Formula & Symmetry & System & Method & Remark & Result & measured \\
\hline
Ga₂Mn₃O₈ & No. 12 & - & r2SCAN+U & - & G-modulus 72 GPa; modulus of elasticity 190 GPa & - \\
Al₂CoCuPt₂Ti₂ & No. 115 & - & DFT (r2SCAN) & - & Vzz(Cu) -0.53 ×10²¹ V/m²; Cu quadrupolar asymmetry parameter ηQ 0.23; Cu quadrupolar coupling magnitude 2.80 MHz; frequency of the uppermost Cu NQR line 1.41 MHz & - \\
O₁₂Sc₆Te & No. 148 & - & DFT (r2SCAN) & - & mean atomic volume 11.3 Å³ per atom & - \\
Li₂O & No. 136 & -1.2% biaxial strain in the (110) plane & rigid-ion Morse (force field) & - & mean atomic volume 9.8 Å³ per atom & unstrained Li2O (Fm-3m): volume 8.26 Å³/atom (diffraction) \\
MgScZnZr & No. 99 & - & DFT (r2SCAN) & - & Mg quadrupolar coupling magnitude 0.194 MHz; frequency of the uppermost Mg NQR line 0.058 MHz; Vzz(Zr) 1.80 ×10²¹ V/m²; Zr quadrupolar asymmetry parameter ηQ 0.00; Zr quadrupolar coupling magnitude 7.67 MHz; frequency of the uppermost Zr NQR line 2.30 MHz & - \\
Pd₅Se₄ & No. 14 & - & DFT (r2SCAN) & - & elastic constant C11 159 GPa; elastic constant C12 103 GPa; elastic constant C13 81.7 GPa; elastic constant C22 120 GPa; elastic constant C23 97.1 GPa; elastic constant C33 155 GPa & - \\
C₁₀H₁₁NOS & No. 2 & - & r2SCAN+rVV10 & - & C 2p PDOS per atom integrated over occupied states 2.8; occupied C 2p band centre relative to the VBM -4.89 eV; H 1s PDOS per atom integrated over occupied states 0.7; occupied H 1s band centre relative to the VBM -5.35 eV; O 2p PDOS per atom integrated over occupied states 4.7; occupied O 2p band centre relative to the VBM -2.94 eV & - \\
AuGe₄Ir₃Sr₂ & No. 115 & - & DFT (r2SCAN) & - & volume-normalized absorption cross section of a small nanosphere in water (400–700 nm) 27 μm²/μm³; volume-normalized absorption cross section of a small nanosphere in water (700–1350 nm) 4.6 μm²/μm³ & - \\
O₇Sc₂Ti₂ & No. 12 & - & r2SCANh & - & mean atomic volume 13.0 Å³ per atom & - \\
C₁₀H₁₈AuClCuN₄O₄ & No. 20 & - & hybrid DFT (HSE06) & - & computed band-gap energy 3.96 eV & - \\
NPSe & No. 145 & - & r2SCAN+D4 & - & static relative permittivity 10.9 & - \\
CuNi₂O₈P₂ & No. 14 & - & r2SCAN+U & - & Curie temp. 46 K; magnetic transition temperature (MFA) 81 K; θCW -65 K; magnon band width 63 meV; spin wave stiffness parameter Dsw 59 meV Å²; exchange stiffness constant Aex 0.50 pJ/m & - \\
Li2BeZnSb2 & P-4m2 & - & DFT-LDA & doubtful: it includes the strain energy of another functional's geometry & E_f -0.26 eV per atom & - \\
monoclinic HfO₂ & - & Hf self-interstitial & r2SCAN with HSE06 band edges & further charges may be stable & transition level ε(4+/3+) measured from the VBM 3.16 eV; transition level ε(4+/3+) measured down from the CBM 2.53 eV; transition level ε(3+/2+) measured from the VBM 3.85 eV; transition level ε(3+/2+) measured down from the CBM 1.84 eV; transition level ε(2+/1+) measured from the VBM 4.17 eV; transition level ε(2+/1+) measured down from the CBM 1.51 eV & - \\
As₂SiZn & No. 112 & temperature: 300 & r2SCAN+rVV10 & - & r2SCAN-BTE phonon thermal conductivity at 300 K, maximised over all directions 21.70 W/mK; r2SCAN-BTE orientationally averaged lattice thermal conductivity at 300 K in the isotopically pure limit 22.42 W/mK; r2SCAN BTE 4ph share of heat-carrying phonon scattering at T = 300 K 9.6 %; phonon mean free path at 50% cumulative lattice thermal conductivity at 300 K (BTE, r2SCAN) 289.3 nm; a-axis lattice thermal conductivity at 300 K (r2SCAN, phonon BTE) 21.70 W/mK; κL along b at 300 K (r2SCAN, phonon BTE) 21.70 W/mK & As2SiZn (I-42d): thermal conductivity 0.14 W/(cm K) (300 K) \\
C₃₆H₂₈N₂NiO₂ & No. 2 & - & r2SCAN+rVV10 & - & Bader partial charge averaged over N sites -1.27 e; Bader partial charge averaged over H sites 0.05 e; Bader partial charge averaged over Ni sites 1.04 e; Bader partial charge averaged over C sites 0.07 e; Bader partial charge averaged over O sites -1.17 e & - \\